DFT results

Crystal, Space group, Case, Functional, Volume [Å³/atom], experiment
Al4SiO4, Cmc21, -, r²SCAN, 15.5, -
NaPt2In, I4/mmm, -, r²SCAN, 16.9, -
SrCaPt, Pnma, -, HSE06, 28.9, -
Al2 As3 In1, P3m1, -, PBE, 25.4, -
hcp Hf, P63/mmc, -, AM05, 21.5, volume = 22.38 Å³/atom (diffraction)
O5 V1 W1, I4mm, at a pressure of 12 GPa, MACE-MPA-0 (machine-learned potential), 15.7, -
zirconium phosphite (Zr(HPO3)2), P-3, -, r²SCAN+rVV10, 12.3, Zr(HPO3)2 (P-3m1): volume = 12.89 Å³/atom (diffraction)
I7 Li1 O18, P3, -, r²SCAN+rVV10, 14.5, -
C2 Hf1 Si1, P3m1, uniaxial strain ε = +2% along [1-100], PET-OMat-S (machine-learned potential), 13.4, -
half-Heusler HfNiSi, -, -, PBE, 16.3, -
SrPtZn2, R-3m, -, r²SCAN, 20.1, -
Pb2GaCl7, P21/m, -, r²SCAN+rVV10, 28.5, -
antifluorite dilithium sulfide, -, at a pressure of 6 GPa, PBE+D2, 13.7, Li2S (Fm-3m) at ambient pressure: volume = 15.62 Å³/atom (diffraction)
Ni1 Sb1 Y1, F-43m, uniaxial strain ε = -1.5% along [001], PBEsol, 20.4, unstrained Ni1 Sb1 Y1 (F-43m): volume = 20.96 Å³/atom (diffraction)
Rh1 Si1 Ta1, Pnma, -, r²SCAN, 14.5, volume = 14.51 Å³/atom (diffraction)
CsRbCu2Se2, P21/m, -, r²SCAN+rVV10, 33.6, -
Na1 Te1, P21/c, -, r²SCAN+rVV10, 29.0, -
NaNO, C2/m, -, vdW-DF-cx, 12.0, -
B3 beryllium telluride, -, ε_biax = +1.6% in the (001) plane, PBEsol+D3, 22.1, -
Cu1 Os1 Zr4, I422, -, r²SCAN, 19.6, -
Er5 O24 Sc11, P-1, -, PBEsol, 12.5, -
Co1 Li1 Mn1 O4, Imma, -, r²SCAN+U, 9.3, -
K2BrF, P4/mmm, -, PBEsol, 28.9, -
Ga1 Li2 Pd1, F-43m, -, PBEsol, 13.6, -